Computed values

Compound, Symmetry, Case, Method, Lattice thermal conductivity along c at 300 K by the Boltzmann equation in HSE06 [W/(m K)], measured
chalcopyrite zinc germanium diphosphide, I4̄2d, temperature: 300, HSE06 hybrid DFT, 41.89, "thermal conductivity 36 W/(m K) (along c, 300 K)"
holmium oxide chloride, P4/nmm, temperature: 300, HSE06 hybrid DFT, 1.02, -